Simulation summary

Within a fit to the RPA's screening (on r2SCAN's bands), layered perovskite Ca₃Ti₂O₇ is found to have an inverse screening length μ of 1.42 Å⁻¹.
hexagonal perovskite Ba₅Ta₄O₁₅ was studied in B3LYP, where its computed band gap equals 4.96 eV. When it is measured, the optical gap is 3.97 eV (hexagonal layered perovskite, powder, 298 K, UV-vis diffuse reflectance).
Within r2SCAN+U, trigonal Ba₂Fe₂AlF₁₁ [No. 145] is found to have a density-of-states mass of conduction electrons of 5.1 m_0, a conduction band effective density of states Nc at room temperature of 2.9e+20 per cm³, a splitting between the lowest CB and the next like-spin CB of 0.03 eV, an energy distance to the bottom of the conduction band of opposite spin of 0.05 eV, a hole density-of-states effective mass of 16 m_0 and a NV (300 K) of 1.6e+21 per cm³.
orthorhombic Ba₂PdO₃ [No. 71] was studied in r2SCAN with spin–orbit coupling (remark: The undoped crystal's own electrons and holes change the coefficient by 10 μV/K or more up to 10¹⁸ per cm³ at 300 K, up to 10²⁰ at 600 K and up to 10²⁰ at 900 K, and the second set's often at heavier doping and lower temperature too. Those values, of which some even have their sign reversed, hang on the gap, and on giving electrons and holes the same relaxation time. r2SCAN usually makes a gap too narrow. HSE06 gives these bands a gap of 1.70 eV), where its ratio of electrical conductivity to relaxation time at room temperature without doping equals 0.018 ×10¹⁸ per Ω m s, its ratio of electrical conductivity to relaxation time at 600 K without doping equals 0.82 ×10¹⁸ per Ω m s and its ratio of electrical conductivity to relaxation time at 900 K without doping equals 3.6 ×10¹⁸ per Ω m s.
Within r2SCAN, tetragonal Ba₂CaGa [No. 123] is found to have a principal EFG component Vzz at the Ba site of 1.35 ×10²¹ V/m², a η of the EFG at Ba of 0.00, an absolute value of the nuclear quadrupole coupling constant of barium of 7.68 MHz, a Ba NQR frequency ν_NQR (highest line) of 3.84 MHz, a principal EFG component Vzz at the Ca site of 1.18 ×10²¹ V/m² and a η of the EFG at Ca of 0.00.
Within r2SCAN+U, RaLuFe4O7 [P1] is found to have an electron effective mass at 4° from the b axis of 21 m_0 and a me* at 5° from a of 38 m_0.
Ti vacancy in Hf7TiO16 [P1] (in the growth that favours it most) was studied in r2SCAN with HSE06 band edges, where its formation energy with the Fermi level at midgap equals 3.47 eV.
Y2NiPtSi4 [Amm2] was studied in r2SCAN, where its DOS(EF) equals 0.34 per eV per atom.
Within r2SCAN with spin–orbit coupling, hole carriers in monoclinic NbSeBr₃ [No. 13] (remark: The undoped crystal's own electrons and holes change the coefficient by 10 μV/K or more up to 10¹⁹ per cm³ at 900 K, and the second set's often at heavier doping and lower temperature too. Those values hang on the gap, and on giving electrons and holes the same relaxation time. r2SCAN usually makes a gap too narrow. HSE06 gives these bands a gap of 1.68 eV) is found to have a Seebeck coefficient S at room temperature and doping concentration 1e+18 cm⁻³ of 591 uV/K, a Seebeck coefficient S at room temperature and doping concentration 1e+19 cm⁻³ of 393 uV/K, a Seebeck coefficient S at room temperature and doping concentration 1e+20 cm⁻³ of 203 uV/K and a Seebeck coefficient S at room temperature and doping concentration 1e+21 cm⁻³ of 61 uV/K.
TaGaAl2 [I4/mmm] was studied in r2SCAN, where its N(EF) including spin-orbit coupling equals 0.11 per eV per atom.
Within r2SCAN+rVV10 with HSE06 band edges, P42/nmc ZrO2(001) on P63mc MgTe(11-20) is found to have a VBM of the film relative to the substrate of -3.12 eV and a CBM of the film relative to the substrate of -0.536 eV.
tetragonal TiIn₂ [No. 141] was studied in r2SCAN, where its mass per unit volume equals 7.60 g/cm³, its signed distance to the hull of all other phases (positive above) equals 86 meV atom⁻¹, its cohesive energy Ec equals 3.33 eV atom⁻¹ and its N(EF) equals 0.38 per eV per atom.
Within r2SCAN, NbB5O10 [P21/c] is found to have a computed Eg^dir of 4.10 eV.
Within r2SCAN, monoclinic ordered In₀.₅Ga₀.₅AlO₃ [No. 15] is found to have a computed band gap of 2.48 eV.
tetragonal ScTi₂Mn [No. 129] was studied in r2SCAN, where its average volume per atom equals 18.6 Å^3/atom.
Within HLE17, rhombohedral Ba₃As₂O₈ [No. 166] is found to have a computed minimum direct energy gap of 5.240 eV.
Within r2SCAN, tetragonal Ca₂Ag₅Zn₂ [No. 123] is found to have a ⟨q_Bader⟩(Ca) of 1.41 e, a ⟨q_Bader⟩(Ag) of -0.50 e and a ⟨q_Bader⟩(Zn) of -0.16 e.
A substitutionally disordered alloy of MgₓZn₁₋ₓSe (x = 0.625) [No. 186] was studied in HSE06, where its computed band gap equals 3.17 eV.
Within HSE06 with spin–orbit coupling, hole carriers in hexagonal Ba₂La₃Si₃O₁₂F [No. 176] (remark: The holes are so heavy that they may hop rather than move in bands, which the calculation assumes) is found to have a Seebeck coefficient S at T = 900 K and doping concentration 1e+18 cm⁻³ of 815 uV/K, a Seebeck coefficient S at T = 900 K and doping concentration 1e+19 cm⁻³ of 617 uV/K, a Seebeck coefficient S at T = 900 K and doping concentration 1e+20 cm⁻³ of 419 uV/K and a Seebeck coefficient S at T = 900 K and doping concentration 1e+21 cm⁻³ of 226 uV/K.
tetragonal Cs₂PtBr₂F₄ [No. 139] was studied in r2SCAN+rVV10 shifted to the HSE06 gap, where its computed absorption edge offset above Eg equals 0.94 eV, its photon energy hν at the 10 per micron onset of direct absorption equals 3.65 eV, its optical absorption coefficient for vertical transitions at a wavelength of 589 nm equals 0.00 per μm and its theoretical maximum power conversion efficiency of a 0.5 μm thick solar cell from direct absorption equals 1.8 %.
Within r2SCAN with HSE06 band edges, substitutional aluminum on the germanium site in triclinic strontium metagermanate (SrGeO₃) [No. 2] (Wyckoff 2i, at 0.24 0.2 0.86 in direct coordinates) is found to have an E_ZPL (electron capture, initial charge 0) of 3.72 eV, a relaxation energy for electron capture in charge state 0 of 1.37 eV, a mean phonon energy ħω for electron capture at q = 0 of 54 meV, a S (Huang–Rhys, lower bound) for e⁻ capture at q = 0 of 25.2, a classical energy barrier to non-radiative electron capture by the defect in charge state 0 of 1.01 eV and a PL peak position for radiative electron capture by the 0 charge state of 2.35 eV.
Within r2SCAN with HSE06 band edges, a vacant sulfur site in monoclinic Sr₂SiS₄ [No. 11] (4f position, fractional coordinates 0.01, 0.5, 0.74) (remark: further charges may be stable; By its imaginary polar vibration the perfect crystal would distort at 0 K, and these numbers are for the undistorted form) is found to have a ZPL energy for hole capture by the +1 charge state of 2.01 eV and a classical activation energy for non-radiative capture of a hole by the defect with charge +1 of 0.01 eV.
The neutral copper interstitial in rhombohedral In₆ReO₁₂ [No. 148] (calculated in a cell of 38 atoms) was studied in HISS, where its computed E_gap (HOMO-LUMO) equals 1.322 eV, its total magnetization of the cell equals 3 μ_B and its maximum spin magnetic moment on a single atom equals 1.844 μ_B.
Within r2SCAN+rVV10, tetragonal La₄InSb₂ [No. 122] is found to have a (ρλ)_max (worst transport axis) of 47.7 ×10⁻¹⁶ Ω m² and a degree of transport spin polarisation of 45 %.
scheelite zirconium orthogermanate ((100) in-plane biaxial strain of +0.8%) was studied in HSE06, where its unit-cell parameter c equals 10.64 Å, its mass per unit volume equals 6.008 g/cm³, its average nearest-neighbor distance equals 1.832 Å, its shortest O–neighbor distance in the first coordination shell equals 1.770 Å, its distance from O to its farthest first-shell neighbor equals 1.772 Å and its εzz (z normal to the (100) plane) equals -0.612 %. In experiments on unstrained ZrGeO4 (I41/a), a = 4.866, c = 10.55 Å (diffraction).
triclinic C₆H₁₀Cl₂N₂O [No. 2] was studied in r2SCAN+rVV10, where its stiffness matrix element C11 equals 33.5 GPa, its stiffness matrix element C12 equals 16.7 GPa, its stiffness matrix element C13 equals 21.5 GPa, its stiffness matrix element C22 equals 20.9 GPa, its stiffness matrix element C23 equals 12.0 GPa and its stiffness matrix element C33 equals 29.9 GPa.
orthorhombic ordered Zr₀.₅Ti₀.₅NbN₂ [No. 25] was studied in PBEsol (remark: without LO-TO splitting), where its highest Γ-point phonon frequency equals 688 cm⁻¹.
triclinic Mg₄In₇Sn [No. 2] was studied in r2SCAN, where its elastic shear modulus equals 11.6 GPa, its Young modulus equals 32.1 GPa, its Poisson's ratio (μ) equals 0.38, its mass per unit volume equals 5.86 g/cm³, its inverse volume compressibility equals 45.7 GPa and its elastic anisotropy (universal index) equals 0.17.
Within PET-OMAD-S+D3(BJ) (machine-learned potential), trigonal Al₂In₁₃Ga₉Se₂₄ [No. 157] (two solute atoms near each other) is found to have a pair association energy (negative favors association) of 0.198 eV.
Within PBEsol, In3Ga2P2Sb3 [R3m] (-1% uniaxial strain along [0001]) is found to have a lowest zone-center optical phonon frequency (negative if imaginary) of 26.45 cm⁻¹.
Within PBEsol, rhombohedral ScSbNi₂O₆ [No. 146] (remark: not the ground state) is found to have a lowest zone-center optical phonon frequency (negative if imaginary) of 165.2 cm⁻¹.
tetragonal BaZnSb₂ [No. 139] was studied in r2SCAN+rVV10, where its plasma frequency equals 3.36 eV, its vF,rms equals 10.1 ×10⁵ m/s, its electrical resistivity times electron MFP equals 53.0 ×10⁻¹⁶ Ω m², its highest plasma frequency ωp in any direction equals 4.09 eV and its ρλ along the most favorable axis equals 37.2 ×10⁻¹⁶ Ω m².